{"formula": "CdHgSe₂", "sg": "Pmn2₁", "case": "hole-type charge carriers", "xc": "r2SCAN + spin-orbit coupling", "remark": "The undoped crystal's own electrons and holes change the coefficient by 10 μV/K or more up to 10¹⁸ per cm³ at 300 K, up to 10¹⁹ at 600 K and up to 10²⁰ at 900 K, and the second set's often at heavier doping and lower temperature too. Those values, of which some even have their sign reversed, hang on the gap, and on giving electrons and holes the same relaxation time. r2SCAN usually makes a gap too narrow. HSE06 gives these bands a gap of 0.56 eV", "thermopower S with 1e+18 carriers/cm³ at 600 K [μV K⁻¹]": -106, "thermopower S with 1e+19 carriers/cm³ at 600 K [μV K⁻¹]": 169, "thermopower S with 1e+20 carriers/cm³ at 600 K [μV K⁻¹]": 210, "thermopower S with 1e+21 carriers/cm³ at 600 K [μV K⁻¹]": 89}
{"formula": "BiInTe(100) surface", "sg": "Pnma", "case": "InTe termination above Bi", "xc": "r2SCAN+rVV10", "direction-averaged surface stress (tensile positive) [N/m]": 0.6}
{"formula": "copper gallium telluride (CuGaTe₂)", "sg": "R3̄m", "xc": "r2SCAN", "mean atomic volume [Å³ per atom]": 23}
{"formula": "InSbSe", "sg": "Cm", "case": "at 600 K", "xc": "r2SCAN+rVV10", "third-order force as a percentage of the second-order force for classical thermal displacements": 27, "4ph percentage of the scattering rate of heat-carrying modes": 22, "percentage contribution of tunneling to thermal conductivity": 6}
{"formula": "C₅Co₅GeLa₆", "sg": "Pmmm", "xc": "r2SCAN", "maximum local magnetic moment [μ_B]": 1.43, "μ_0M_s [T]": 0.00, "absolute value of the spin polarization at EF [%]": 0.00, "min(E_non-FM) − EFM [meV per magnetic atom]": -111}
{"formula": "SiTeTh", "sg": "I4/mmm", "xc": "r2SCAN+rVV10", "ρλ along the worst axis [×10⁻¹⁶ Ω m²]": 120}
{"formula": "MgCuAl", "sg": "Imma", "xc": "vdW-DF2", "lowest zone-center optical phonon frequency (negative if imaginary) [cm^-1]": 75.97}
{"formula": "Rb3AcNp2Te6", "sg": "C2/m", "xc": "r2SCAN+rVV10", "formation enthalpy [eV/atom]": -1.5}
{"formula": "CaAuIn3", "sg": "P21/m", "xc": "r2SCAN", "DOS at the Fermi level (SOC included) [per eV per atom]": 0.33}
{"formula": "AlBGa₂P₄", "sg": "R3m", "case": "-2.25% (112̄0) biaxial strain, out-of-plane dimension fixed", "xc": "PBEsol", "lowest zone-center optical phonon frequency (negative if imaginary) [cm^-1]": 64.61}
{"formula": "K₂O₆TeZr", "sg": "Fm3̄m", "xc": "r2SCAN", "remark": "doubtful", "hole effective mass (harmonic mean over directions) [mₑ]": 1.462}
{"formula": "BaAt2", "sg": "P-3m1", "xc": "MVS", "hole effective mass (harmonic mean over directions) [mₑ]": 0.835}
{"formula": "BaBiCu₂Sb", "sg": "P4/nmm", "xc": "r2SCAN+rVV10", "N(EF) [per eV per atom]": 0.31}
{"formula": "As₂Ba₄S", "sg": "I4̄2d", "xc": "r2SCAN and r2SCAN+rVV10", "εs": 22}
{"formula": "monolayer antimonene stacked on monolayer WS₂", "xc": "r2SCAN+rVV10 with HSE06 band edges", "remark": "this method failed a lab check: barrier for holes", "valence band offset of WS₂ with respect to antimonene [eV]": -0.952}
{"formula": "double perovskite CoO₆RuY₂(010) surface", "case": "a half layer of O termination above a half layer of O and Y, from the bulk band edges", "xc": "r2SCAN+U", "surface IP [eV]": 5.2}
{"formula": "In₃La", "sg": "Pm3̄m", "xc": "r2SCAN", "volumetric mass density [g/cm³]": 7.41, "formation energy with respect to competing phases [meV atom⁻¹]": 10, "atomization energy per atom [eV/atom]": 3.37, "density of states at the Fermi energy [per eV per atom]": 0.58}
{"formula": "junction between Al₀.₀₆₂₅Ga₀.₉₃₇₅N and Al₀.₇₅Ga₀.₂₅N on AlN(0001)", "xc": "HSE06 + spin-orbit coupling", "remark": "this method failed a lab check: barrier for holes", "valence band offset of Al₀.₀₆₂₅Ga₀.₉₃₇₅N with respect to Al₀.₇₅Ga₀.₂₅N [eV]": 0.712}
{"formula": "BBr₃O₇Pb₇", "sg": "C2/c", "xc": "LAK", "formation enthalpy [eV/atom]": -1.5}
{"formula": "Ba₃O₉Tb₄", "sg": "R32", "xc": "r2SCAN", "mean atomic volume [Å³ per atom]": 17}
{"formula": "silver gallium oxide (AgGaO₂)", "sg": "Pna2₁", "xc": "r2SCAN", "εs": 10}
{"formula": "As₂LaPt₂Sr", "sg": "P3̄m1", "xc": "PBEsol + spin-orbit coupling", "relative increase in electrical resistivity with temperature at 300 K [% per K]": 0.35, "resistivity ρ at T = 77 K [micro-ohm cm]": 6.4, "ρ_wire (8 nm, 300 K, best of three axes) [micro-ohm cm]": 35, "current-weighted MFP at 300 K [nm]": 8.1, "Drude lifetime τD at T = 300 K [fs]": 13, "electronic thermal conductivity κe at 300 K estimated using the Wiedemann-Franz law [W/mK]": 23}
{"formula": "InMg₂N₄Sb", "sg": "Pmn2₁", "case": "N vacancy defect, Wyckoff site 4b, x = 0.24, y = 0.83, z = 0.12, at equilibrium with the host's decomposition phases", "xc": "r2SCAN with HSE06 band edges", "remark": "further charges may be stable", "ΔEf(q = +1) with the Fermi energy at the VBM [eV]": -0.45, "ΔEf(q = 0) with the Fermi energy at the VBM [eV]": 1.77}
{"formula": "Cs₂Ge₃O₉Ti", "sg": "P6₃/m", "case": "600 K", "xc": "r2SCAN", "phononic part of the thermal conductivity for heat flow along the crystallographic a axis [W/mK]": 1.1, "lattice thermal conductivity κl in the b direction [W/mK]": 1.1, "phonon thermal conductivity parallel to c [W/mK]": 1.6}
{"formula": "In3AlP3Sb", "sg": "R3m", "xc": "HISS", "mean atomic volume [Å³ per atom]": 26}
{"formula": "AuFeZr₂", "sg": "Pmc2₁", "xc": "PBEsol+DMFT", "largest local d moment surviving at long times in the paramagnet [μ_B]": 0.350, "largest instantaneous d-shell moment m_inst [μ_B]": 1.783, "effective mass enhancement": 1.195}
{"formula": "diamond cubic Si", "sg": "Fd-3m", "case": "Zn on Si's site next to interstitial Fe", "xc": "HSE06", "pairing energy (Fermi level at the valence band maximum, isolated defects minus complex) [eV]": 1.13, "pairing energy (Fermi level in the middle of the gap, isolated defects minus complex) [eV]": 1.44, "pairing energy (Fermi level at the conduction band minimum, isolated defects minus complex) [eV]": 0.88, "pairing energy (neutral defects, isolated defects minus complex) [eV]": 1.86}
{"formula": "Zr5AgSn3", "sg": "P63/mcm", "case": "(0001) surface, ending in ZrAg (out of Zr2Ag) over Zr3Sn3", "xc": "r2SCAN", "E_vac − EF [eV]": 3.5}
{"formula": "lanthanum tantalate (LaTaO₄)", "sg": "P2/c", "observed": "LaTaO4 (Cmc21): volume 13.61 Å³/atom (diffraction)", "xc": "r2SCAN, at 300 K with vibrations", "mean atomic volume at T = 300 K (r²SCAN, lattice vibrations included) [Å³ per atom]": 13.94}
{"formula": "AgO₁₅V₆", "sg": "Cm", "xc": "r2SCAN+U", "formation enthalpy [eV/atom]": -2.2}
{"formula": "ScIn(OCN)₂(OH)₄", "sg": "P1", "xc": "HSE06", "calculated minimum vertical gap between the valence and conduction bands [eV]": 6.54, "calculated band gap including spin-orbit coupling [eV]": 6.32, "volumetric mass density [g/cm³]": 2.52, "formation energy with respect to competing phases [meV atom⁻¹]": 107}
{"formula": "C14 zirconium dialuminide", "observed": "formation enthalpy -169 kJ/mol (at 298 K, by solution calorimetry)", "xc": "BEEF-vdW", "formation enthalpy [eV/atom]": -0.6}